Simulation summary

At the DFT-HSE06 level, NaLiAs2S4 in P1 shows a theoretical minimum vertical gap between the valence and conduction bands of 2.14 eV.
According to DFT-r2SCAN, RbIn4 in I4/mmm has a ρph(300 K) along the best-conducting direction (r2SCAN) of 17.50 uOhm cm, a r2SCAN electrical resistivity anisotropy ratio (max/min) of 3.53, a ρph(77 K) from Ziman's formula with r2SCAN of 5.10 uOhm cm, a r2SCAN phonon-limited TCR at 300 K of 0.341 % per K, a Drude scattering time τ at 300 K of 10.2 fs and a plasma energy ħω_p (r2SCAN) of 4.58 eV.
At the DFT-r2SCAN level, CsKAuSn in I-42m shows a magnetic moment per atom of 0.00 μB/atom.
Measurements on YAlO3 (perovskite, Pnma) find a density of 5.37 g/cm³ (single crystal). At the DFT-r2SCAN level, YAlO3 in I4/mcm shows a ρ of 5.42 g cm⁻³ and a cohesion energy of 6.84 eV/atom.
At the r2SCAN+rVV10 level, ordered Sr1.5Ca0.5MgAs2 in Cm shows an E_f of -1.29 eV/atom.
In the lab, SnO2 (P42/mnm) shows a band gap of 3.5 eV (n-type electrode). According to PW91+SOC, rutile SnO2 has a theoretical minimum direct energy gap of 0.962 eV.
In experiments on TlAgTe (Pnma), the formation enthalpy is -0.2197 eV/atom (298 K, EMF). At the r2SCAN+rVV10 level, TlAgTe in R-3m shows an E_f of -0.17 eV/atom.
In experiments on unstrained PtCu3 (ordered L1_2, Pm-3m), the resistivity is 2.7 μΩ cm (298 K, phonon part only, residual resistivity subtracted). At the DFT-PBEsol level, L12 PtCu3 (-1.2% uniaxial strain along [001]) (remark: doubtful) shows a room-temperature resistivity of 3.5 uOhm cm.
According to DFT-r2SCAN, Cs2CrS2 in P-1 has a ρ of 3.91 g cm⁻³, an energy above the lowest-energy combination of other phases of 46 meV per atom and a cohesion energy of 3.26 eV/atom.
In the lab, BaFe2O4 (gamma, stuffed tridymite, orthorhombic Cmc2_1, Cmc21) shows an ordered moment of 3.74 μB (for Fe, 300 K, neutron powder diffraction). According to r2SCAN+U, BaFe2O4 in Pmna has a site magnetic moment (max.) of 3.66 μ_B, a saturation magnetic polarisation Js of 0.00 T and an energy advantage of parallel spin alignment over the best alternative arrangement of -286 meV per magnetic atom.
At the DFT-r2SCAN level, La2Ti3O9 in P4/mmm shows a ρ of 5.32 g cm⁻³, an energy above the lowest-energy combination of other phases of 25 meV per atom and a cohesion energy of 6.94 eV/atom.
At the DFT-r2SCAN level, Li2NiBr4 in Cmmm shows a magnetic moment per atom of 0.00 μB/atom.
According to DFT-r2SCAN, CsCuF5 in Immm has a site magnetic moment (max.) of 0.36 μ_B and a saturation magnetic polarisation Js of 0.00 T.
According to DFT-PBE, Li4YNiSi3 in P4/nmm has an E_f of -0.47 eV/atom.
According to r2SCAN+rVV10, wurtz-stannite AgCd2GaSe4 has an E_f of -0.62 eV/atom.
Experiment gives unstrained NiSi3P4 (I-42m) a thermal conductivity of 10 W/(m K) (polycrystal, 300 K, PPMS thermal transport option). According to DFT-PBEsol, NiSi3P4 in I-42m (-1% biaxial strain in the (001) plane) has a lowest optical-branch frequency at the BZ center (negative for an imaginary mode) of 128.5 cm-1, an isotropic average of the lattice thermal conductivity tensor at 300 K of 35.63 W/(m·K), a κL (⊥ c, 300 K) of 36.34 W/(m·K), a c-axis κ_lat at 300 K of 34.21 W/(m·K) and a mean κ_lat of the monoisotopic crystal at T = 300 K of 36.80 W/(m·K).